Computed values

When F1 Rb3 Te1 (Pm-3m) (under biaxial strain of +2% in the (001) plane) is calculated with rMGGAC, the computed smallest direct gap is 3.329 eV. When the Bi1 O6 Ru1 Sc1 (10-12) surface (P-31c) (top layer 2 O, then O) is calculated with r2SCAN, the work function is 6.11 eV. We ran r2SCAN on Mo4 Sc1 (I4/m) and found that its mean Bader basin volume (Sc) is 10.3 Å³ and its mean Bader basin volume (Mo) is 18.0 Å³. We ran r2SCAN+U+rVV10 on KAgMnCl4 (P21/m) and found that its electron effective mass is 0.48 electron masses. We ran r2SCAN on Ca1 Mg1 Mn2 O4 (Cmmm) and found that its shear modulus is 82 GPa and its Young's modulus is 209 GPa. We ran r2SCAN on Al2 Ca1 Mg2 N4 (Cm) and found that its elastic constant (C44) is 77.2 GPa, its elastic constant (C55) is 104 GPa, its elastic constant (C66) is 76.0 GPa, its elastic constant (C15) is 15.3 GPa, its elastic constant (C25) is -16.9 GPa and its elastic constant (C35) is -24.0 GPa. When Co1 I12 Y7 (R-3) is calculated with r2SCAN+rVV10, the electron effective mass is 2.80 electron masses. When In7 S10 (R32) (at T = 300 K) is calculated with r2SCAN+rVV10, the lattice thermal conductivity (a) is 0.97 W/(m K), the lattice thermal conductivity (b) is 0.97 W/(m K) and the lattice thermal conductivity (c) is 1.6 W/(m K). When ordered CsK1.5Na0.5H2F (C2) (under biaxial strain of +1% in the (001) plane) is calculated with r2SCAN, the volume is 23.6 Å³ per atom. We ran PBEsol on Cd2 O6 Sb1 Y1 (R3) and found that its hole mass (harmonic mean over directions) is 2.816 m_e, its shear modulus (Hill average) is 65.14 GPa, its Young's modulus (Hill average) is 171.4 GPa, its elastic constant C11 is 270.9 GPa and its elastic constant C12 is 135.6 GPa. When infinite-layer LaNiO2 (under biaxial strain of -2% in the (100) plane) is calculated with PBEsol, the density of states within about 0.2 eV of the Fermi level is 0.316 states/eV per atom, the mean Fermi velocity is 4.843 10⁵ m/s, the largest spin moment on one atom is 0.000 μB, the energy relative to the unstrained cell is 9.861 meV/atom and the mean in-plane stress, positive in tension is -6.643 GPa. We ran r2SCAN+rVV10 on Tl2Ag2HfTe4 (C2/m) and found that its energy above hull is 21 meV/atom, its cohesive energy is 3.56 eV/atom, its density is 8.34 g/cm³ and its formation energy with spin-orbit coupling is -0.443 eV/atom. We ran r2SCAN on the Ge1 N2 Ti4 (131) surface (Cmcm) and found that its surface energy is 1.90 J/m². When Al1 Bi2 Sb1 Te6 (Pm) is calculated with r2SCAN+rVV10 (remark: doubtful: the gap is so narrow that the bands may be inverted), the hole mass (harmonic mean over directions) is 0.220 m_e. We ran r2SCAN on orthorhombic RuB2 and found that its density is 7.58 g/cm³, its energy above competing phases is -14 meV/atom, its cohesive energy is 6.54 eV/atom and its states at Fermi level is 0.18 per eV per atom. Experiment gives it a density of 7.567 g/cm³ (X-ray). We ran r2SCAN+rVV10 on rhombohedral Ba3Nb2O8 (01-15) on top of monoclinic Ga2O3 (100) and found that its work of separation is 1.09 J/m², its shortest distance across is 1.94 Å and its interface dipole is -0.869 eV. When Cs2PdC2 (P-3m1) is calculated with r2SCAN, the highest phonon frequency is 1862 cm-1, the mean phonon frequency is 286 cm-1, the Debye temperature of the mean phonon frequency is 548 K, the widest phonon gap is 1275 cm-1, the zero point energy is 53.2 meV/atom and the isochoric specific heat at 298 K is 0.267 J/(g K). We ran r2SCAN with HSE06 band edges on Al replacing C (Al(C)) in 15R-SiC (site 3a: 0 0 0.05) and found that its unpaired electrons (charge +2) is 3 and its unpaired electrons (charge +1) is 2. When F3 Nb1 O1 (Cmcm) is calculated with r2SCAN+rVV10, the isochoric specific heat at 298 K is 0.598 J/(g K). When Pd1 Sn3 Sr1 (I4mm) is calculated with PBEsol + spin-orbit coupling, the plasma energy is 4.4 eV, the root mean square Fermi speed is 0.75 ×10⁶ m/s, the states of both spins at Fermi level is 0.34 per eV per atom, the electron phonon coupling lambda is 0.40, the transport electron phonon coupling is 0.39 and the phonon energy below which half of the transport coupling lies is 9.4 meV. When Heusler NbCo2Sn is calculated with LDA, the volume is 13.7 Å³ per atom. Measurements on it find a volume of 14.56 Å³/atom (diffraction). We ran r2SCAN on Br1 Ca1 N1 Sr1 (P-3m1) (remark: without LO-TO splitting) and found that its highest zone-center phonon is 472 cm⁻¹. We ran r2SCAN+rVV10 on the 189Os Mössbauer spectrum of La10Os2I15 (P-1) and found that its isomer shift against a source of ¹⁸⁹Ir (Os) is -3.13 mm/s. When La3 Sb2 Y1 (Immm) is calculated with r2SCAN+rVV10, the absorption of a small sphere in water (400 to 700 nm) is 18 μm²/μm³ and the absorption of a small sphere in water (700 to 1350 nm) is 8.2 μm²/μm³.